{"compound": "orthorhombic ordered KI0.75Cl0.25", "space_group": "Cmmm", "method": "r²SCAN+rVV10", "electron occupation of the 3p subshell per potassium atom": 6.0, "K 3p-band center vs. VBM (occupied states) [eV]": -12.39, "electron occupation of the 5p subshell per iodine atom": 5.7, "I 5p-band center vs. VBM (occupied states) [eV]": -0.76, "electron occupation of the 3p subshell per chlorine atom": 5.8, "Cl 3p-band center vs. VBM (occupied states) [eV]": -1.63}
{"compound": "monoclinic FeTaTe3", "space_group": "P2_1/m", "method": "r²SCAN+rVV10", "atomic volume [Å³/atom]": 27, "measured": "FeTaTe3 (P21): volume 25.28 Å³/atom (diffraction)"}
{"compound": "In3Ag2Co2Sb3", "space_group": "P3m1", "system": "-1.2% uniaxial strain along [1-100]", "method": "PBEsol+DMFT", "largest long-lived d-shell local moment in the paramagnetic state [μB]": 0.181, "highest instantaneous on-site magnetic moment of the d electrons [μB]": 1.364, "quasiparticle mass renormalisation": 1.232}
{"compound": "hexagonal CaY4Si3O13", "space_group": "P6_3", "method": "r2SCAN", "average electron effective mass [m_0]": 2.60}
{"compound": "SrS(100)/CsO(013) interface", "method": "r²SCAN+rVV10", "work per unit area to separate the interface into two free surfaces [J/m^2]": 0.118, "minimum interfacial distance [angstrom]": 3.77, "potential step due to the interface dipole [eV]": 0.683}
{"compound": "hexagonal NdAgPb(10-12) slab", "space_group": "P6_3mc", "system": "Ag termination above Pb and 2 Nd", "method": "r2SCAN", "electron work function [eV]": 3.6}
{"compound": "monoclinic CrNb2S6", "space_group": "C2/m", "method": "r²SCAN+rVV10", "nearest-neighbour Nb–S distance [angstrom]": 2.37, "nearest-neighbour Cr–S distance [angstrom]": 2.40}
{"compound": "tetragonal KSn2Br5(111) slab", "space_group": "I4/mcm", "method": "r²SCAN+rVV10", "specific surface energy [J/m^2]": 0.3}
{"compound": "monoclinic Bi5Ir2O12", "space_group": "C2/m", "method": "r²SCAN+rVV10", "E_f [eV atom⁻¹]": -1.2}
{"compound": "monoclinic Sr4NiAu", "space_group": "C2/c", "method": "r2SCAN", "nearest-neighbour Sr–Ni distance [angstrom]": 3.01, "nearest-neighbour Sr–Au distance [angstrom]": 3.17}
{"compound": "CoMn2Ti2S8", "space_group": "C2/m", "method": "r2SCAN", "Vzz(Co) [×10²¹ V/m²]": 1.68, "EFG asymmetry parameter η at the Co site": 0.02, "magnitude of e²qQ/h at the Co site [MHz]": 17.1, "highest-frequency Co NQR line [MHz]": 3.66, "Vzz(Mn) [×10²¹ V/m²]": 1.80, "EFG asymmetry parameter η at the Mn site": 0.25}
{"compound": "rhombohedral Ni5V(PO4)6", "space_group": "R3", "method": "r²SCAN+U", "incompressibility [GPa]": 110}